First-principles data

Within r2SCAN, Ga3PtZr3 in C2/m, monoclinic is found to have an atomic volume of 19 Å3/atom.
Within PET-MAD-S 1.6 (machine-learned potential), PbTi8Ge3 in Imm2, orthorhombic is found to have an atomic volume of 17 Å3/atom.
Within MACE-MPA-0 (machine-learned potential), CaSr2 in I4/mmm, tetragonal is found to have an atomic volume of 51 Å3/atom.
C6H26As2Mn3N8S6 in P-1, triclinic was studied in r2SCAN+rVV10, where its atomic volume equals 11 Å3/atom. Measurements on C6H26As2Mn3N8S6 (P-1) find a volume of 11.07 Å³/atom (293 K, diffraction).
C13H6CrO5 in P-1, triclinic was studied in r2SCAN+rVV10, where its atomic volume equals 11 Å3/atom.
Cu6Zn3As4S12 in P1 was studied in r2SCAN, where its atomic volume equals 19 Å3/atom.
Within PBEsol, CuPdYMg in F-43m, cubic is found to have an atomic volume of 18 Å3/atom.
Within PBEsol, Bi2LuO4Cl in P4/mmm, tetragonal is found to have an atomic volume of 16 Å3/atom. In experiments on it, the volume is 16.18 Å³/atom (diffraction).
Within r2SCAN+rVV10, GaK3Sb2 in Ibam, orthorhombic is found to have an atomic volume of 37 Å3/atom.
Ni4PdCoPt2Si4 in Amm2, orthorhombic (+0.5% biaxial strain in the (001) plane) was studied in r2SCAN, where its atomic volume equals 12 Å3/atom.
Within HSE06, ordered Cs2Te0.5S0.5Se2 in Cm, monoclinic is found to have an atomic volume of 41 Å3/atom.
Within r2SCAN, Pd4RuFe3Sc8 in I4/mmm, tetragonal is found to have an atomic volume of 17 Å3/atom.
Within PBEsol, HfMg2Ge3O10 in Cm, monoclinic is found to have an atomic volume of 11 Å3/atom.
Ni2Ru2Ir5 in P-1 was studied in r2SCAN, where its atomic volume equals 13 Å3/atom.
Sn4GePb3 in Pmm2, orthorhombic was studied in PBEsol, where its atomic volume equals 36 Å3/atom.
Within r2SCAN, EuMnO3 in Pnma is found to have an atomic volume of 11 Å3/atom. Experiment gives EuMnO3 (Pnma) a volume of 11.67 Å³/atom (diffraction).